Simulation summary

r²SCAN run on Mn6V5W (space group Cmmm) finished: average net Bader charge per V atom = 0.64 e, average net Bader charge per W atom = -0.44 e, average net Bader charge per Mn atom = -0.46 e
r²SCAN run on Gd3InN (space group Pm-3m) finished: net magnetization = 2.20 T, spin polarization at E_F = 55 %
r²SCAN run on IrPtSi2Y (space group P4/nmm) finished: partial DOS of Y 4d states at E_F per eV and Y atom = 0.49, partial DOS of Ir 5d states at E_F per eV and Ir atom = 0.21, partial DOS of Pt 5d states at E_F per eV and Pt atom = 0.13, partial DOS of Si 3p states at E_F per eV and Si atom = 0.19
HSE run on K2NiF4-type C2S, native O interstitial finished: (0/1+) thermodynamic transition level above the valence band edge = 0.29 eV, (0/1+) thermodynamic transition level below the conduction band edge = 5.84 eV, (2-/0) thermodynamic transition level above the valence band edge = 3.23 eV, (2-/0) thermodynamic transition level below the conduction band edge = 2.90 eV
r²SCAN run on BeGaAlSe4 (space group I-4) finished: convex hull distance ΔE_hull = 0.0 meV per atom, atomisation energy per atom = 3.79 eV per atom, crystal density = 4.45 g/cm3
HSE run on AlSiTe (space group R-3m), Si 2p3/2 level finished: binding energy below the valence band edge = 99.05 eV
r²SCAN run on Sr2MgPt4Ga3 (space group P-4m2) finished: average volume of strontium atoms by Bader partitioning = 17.8 Å^3, average volume of magnesium atoms by Bader partitioning = 6.1 Å^3, average volume of platinum atoms by Bader partitioning = 27.4 Å^3, average volume of gallium atoms by Bader partitioning = 15.7 Å^3
r2SCAN+D3(BJ) run on SSe3Sn2 (space group P2/m), isolated sheet, 2-layer stack finished: theoretical lowest direct bandgap = 1.248 eV
HSE run on Ca3Al2As4 (space group C2/c), (110) surface, ending in As over Al, from the bulk band edges finished: surface electron affinity χ = 2.39 eV
r2SCAN with HSE06 band edges run on calcium magnesium metasilicate diopside, substitutional Al on the Si site finished: ZPL of the conduction-band-to-defect transition (initial charge state 0) = 5.49 eV, relaxation energy for electron capture in charge state 0 = 1.26 eV, average phonon energy for electron capture in charge state 0 = 72 meV, lower bound on the Huang–Rhys factor S for electron capture in charge state 0 = 17.6, luminescence peak if a centre of charge 0 captures an electron radiatively = 4.23 eV
r2SCAN+rVV10 run on rhombohedral indium fluoride (0001) with a cubic LaNi2(111) overlayer finished: shortest nearest-neighbor distance across the interface = 2.32 Å, interface dipole barrier = -2.24 eV
r²SCAN run on V3CS2 (space group P63/mmc) finished: theoretical band gap = 0.00 eV
M06-SX run on AgIn3Sb2Se2 (space group P-4m2) finished: theoretical band gap = 0.30 eV
HSE run on zinc-blende GaAs (space group F-43m), N on As's site next to N on As's site finished: association energy for Fermi level at the valence band maximum (isolated defects minus complex) = -0.25 eV, association energy for Fermi level in the middle of the gap (isolated defects minus complex) = -0.25 eV, association energy for Fermi level at the conduction band minimum (isolated defects minus complex) = -0.25 eV, association energy for neutral pair from neutral constituents (isolated defects minus complex) = -0.25 eV
r2SCAN+U run on ClCsFe3K2O14P4 (space group P-1) finished: mean-field transition temperature T_MF = 51 K, Weiss temperature = -27 K, energy width of the spin-wave spectrum = 6.8 meV, maximum magnon propagation speed = 1.8 km s⁻¹, slowest magnon speed = 0.11 km s⁻¹
r2SCAN+rVV10 run on C14H10N2O4PtS4 (space group P-1) finished: cell volume per atom = 11.2 A^3/atom; vs lab value: volume = 11.67 Å³/atom (173 K, diffraction)
HSE run on Ca2CdS2Se2Zn (space group Pmm2), 1/1 superlattice finished: cell volume per atom = 28.5 A^3/atom
r²SCAN run on Li2Mo2O10U (space group P-1) finished: energy spacing of the two uppermost valence bands = 0.22 eV
r²SCAN run on Mg2ZnF6 (space group P-3m1) finished: in-plane (ab) electron effective mass = 0.54 m0, electron effective mass along [001] = 0.59 m0
r2SCAN+U run on CuMgO7P2 (space group P-1) finished: formation energy per atom = -2.38 eV per atom
r2SCANh run on C5Ca2MgMn2N10 (space group C2/m) finished: theoretical band gap = 3.84 eV
r²SCAN run on MgRuP (space group P-62m) finished: plasma frequency = 3.05 eV, Fermi velocity v_F (rms) = 4.57 ×10⁵ m/s, bulk resistivity × electron mean free path = 25.8 ×10⁻¹⁶ Ω m², lowest plasma frequency ω_p = 1.81 eV, largest intraband plasma frequency = 4.61 eV, product of resistivity and electron mean free path along the most favourable axis = 11.4 ×10⁻¹⁶ Ω m²
r²SCAN run on Al8MgSr3 (space group R3m) finished: worst-axis ρ_0λ = 16.3 ×10⁻¹⁶ Ω m²
GGA-PBEsol run on vacancy-ordered double perovskite Br6Rb2Se (space group Fm-3m) finished: theoretical lowest direct bandgap = 1.958 eV
r2SCAN+rVV10 run on CaYbPBr (space group R3m) finished: minimum Yb–P interatomic distance = 2.77 Å, minimum Ca–P interatomic distance = 2.82 Å, minimum Yb–Br interatomic distance = 3.11 Å
AM05 run on beryllium peroxide (space group Pa-3), +2% biaxial strain parallel to (001) finished: strain energy E_s = 5.391 meV per atom, mean in-plane stress σ_∥ (positive = tensile) = 6.838 GPa
r²SCAN run on MgPt2ScSr (space group I-4m2) finished: L* value = 72, a* coordinate in CIELAB color space = 2, yellowness (b*) = 7, CIELAB chroma C* = 7
phonons alone in r2SCAN, at 300 K run on BaYCu10 (space group Pmmm) finished: electron λ_mfp (300 K, r2SCAN, any SOC correction applied) = 8.2 nm, intrinsic (phonon-limited) resistivity ρ_e-ph at T = 300 K (r²SCAN plus SOC correction, if any) = 17.79 μΩ cm
DD-RSH-CAM run on beta-silicon nitride (space group P63/m), substitutional Ce on the Si site finished: PL FWHM (300 K, hole capture, initial charge -1) = 0.72 eV
HSE06+BSE run on AlB3N4 (space group P-4m2), +1.2% biaxial strain parallel to (001) finished: real part of the complex refractive index at 589 nm with excitonic effects = 2.159
r²SCAN run on CaLaMg2Ag4 (space group R-3m) finished: imaginary part of the dielectric constant due to interband transitions at 3 eV = 4.3, imaginary part of the dielectric constant due to interband transitions at 5 eV = 5.5
r²SCAN run on Co6Ga3GeMn6 (space group R3m) finished: net magnetic moment μ = 0.82 Bohr magnetons per atom